First-principles data

Formula, Space group, System, Theory, Remark, Result, observed
GaBN2, R3m, -, GGA-PBEsol, -, a 2.881 angstrom; unit cell dimension c 14.29 angstrom; calculated density 5.264 g cm⁻³; mean nearest-neighbour distance 1.649 angstrom, -
rhombohedral germanium monotelluride, -, "cadmium atom occupying a germanium lattice site (CdGe), 1 in 16", r²SCAN, -, a 4.191 angstrom; unit cell dimension c 11.08 angstrom; avg. dopant–NN distance (6 neighbors) 3.088 angstrom; ΔV/V (per-atom volumes) 0.238 %, -
ZnCd2C3N6, C2/m, at 16 GPa, HSE, -, a 5.631 angstrom; lattice parameter b 9.822 angstrom; unit cell dimension c 4.786 angstrom; calculated density 5.303 g cm⁻³; mean nearest-neighbour distance 1.459 angstrom; Cd-site bond length averaged over the 6 nearest neighbours 2.273 angstrom, -
NaCl-type praseodymium arsenide, -, -, LDA, -, a 5.956 angstrom, a = 6 Å (NaCl type (B1))
CdCuGe2As4, "I-4, No. 82", +2.4% biaxial strain in the (001) plane, r²SCAN, -, a 5.901 angstrom; unit cell dimension c 10.84 angstrom; calculated density 5.463 g cm⁻³; mean nearest-neighbour distance 2.445 angstrom; shortest Ge nearest-neighbour distance 2.454 angstrom; longest Ge–X distance (X = first-shell neighbor) 2.475 angstrom, -
LaAgO3, Ama2, -, r²SCAN, -, a 5.700 angstrom; lattice parameter b 13.12 angstrom; unit cell dimension c 4.004 angstrom; calculated density 6.537 g cm⁻³; mean nearest-neighbour distance 2.079 angstrom; mean nearest-neighbour (NN) distance of silver for a coordination number of 4 1.996 angstrom, -
Cd7S6Se, "R3m, No. 160", "indium atom occupying a cadmium lattice site (InCd) (site 1 of 7), 1 in 21", r²SCAN, -, a 4.195 angstrom; unit cell dimension c 71.87 angstrom; avg. dopant–NN distance (4 neighbors) 2.544 angstrom; ΔV/V (per-atom volumes) 0.884 %, -
β-beryllium iodide, -, -, optB88-vdW, -, a 12.211 angstrom; unit cell dimension c 21.378 angstrom, "a = 12.19, c = 21.325 Å (diffraction)"
AuAg2Na3F6, "C2/m, No. 12", +1.6% biaxial strain in the (001) plane, r²SCAN, -, a 5.707 angstrom; lattice parameter b 9.864 angstrom; unit cell dimension c 6.783 angstrom; calculated density 5.391 g cm⁻³; mean nearest-neighbour distance 2.091 angstrom; shortest Ag nearest-neighbour distance 2.071 angstrom, -
GaIn2As2Sb, "I-4m2, No. 119", -, r²SCAN, -, a 4.320 angstrom; unit cell dimension c 18.39 angstrom; calculated density 5.526 g cm⁻³; mean nearest-neighbour distance 2.610 angstrom; minimum nearest-neighbour distance 2.526 angstrom, -
Si7C, "I-42m, No. 121", -, r²SCAN, -, a 5.177 angstrom; unit cell dimension c 10.25 angstrom, -
CO2, P42/mnm, at 0.5 GPa, HSE06+D3, doubtful: two programs disagree under rVV10, a 4.253 angstrom, -